r²SCAN predicts that the La–S complex (La(Hf)–S(O)) in monoclinic HfO2 (remark: La_Hf–S_O(+5) may not be converged; the host may rearrange around La_Hf–S_O(+5); a level of La_Hf–S_O may be missing) has a metastable (5+/4+) defect level above the top of the valence band of 0.88 eV.
r²SCAN predicts that NaCd2OsO6 (space group P2_1/c, #14) has a volume of 12.4 Å³ per atom.
PBEsol predicts that Te on the Se site (2-fold site) in a sheet of WSnS2Se2 (dopant: Te, 12.5%) (remark: doubtful) has a vacuum work function of 5.53 eV.
PBE0 gives Ca on Al's site next to a vacancy of Al in wurtzite AlN (space group P63mc) (remark: Ca_Al–v_Al(-4) may not be converged; Ca_Al–v_Al can rearrange into a lower defect) a (3−/4−) defect level above the top of the valence band of 3.57 eV.
r2SCAN with spin–orbit coupling predicts that MgAl2I8 (space group C2/m, #12) has a spin-orbit-induced spin splitting in the valence band of 0.00 meV, a valence-band spin-splitting coefficient α of 0.00 eV Å, a CB spin splitting of 0.00 meV and a linear spin-splitting coefficient of the conduction band of 0.00 eV Å.
r²SCAN predicts that Sc4ZnIn3 (space group P4/mmm) has a net spin moment of 0.00 Bohr magnetons per atom.
When InVO4 (Cmcm) is measured, the volume is 13.53 Å³/atom (diffraction). r2SCAN+D3(BJ)-ATM gives InVO4 (space group Cmcm) a volume of 13.4 Å³ per atom.
mBEEF gives Sc3Pd2Au (space group P4/mmm, #123) a mean density of states in a window of roughly ±0.2 eV centred on EF of 0.614 states/eV per atom.
r2SCAN with HSE06's shift predicts that amorphous Ge34As21Se45 (remark: a learned potential made the glass) has a refractive index at a wavelength of 1550 nm of 3.060.
PBEsol predicts that Ge3C (space group P-3m1) (on the lattice of Si3C) has a frequency of the lowest Γ-point optical mode (negative values denote imaginary frequencies) of -36.59 cm-1.
r²SCAN predicts that HfCuGe2 (space group P4/nmm, #129) has a closest Cu–Ge contact distance of 2.46 Å, a shortest Ge–Ge bond length of 2.66 Å and a closest Hf–Ge contact distance of 2.78 Å.
LDA gives YScO3 (space group Imma, #74) (pressure: 10 GPa) a volume of 11.4 Å³ per atom.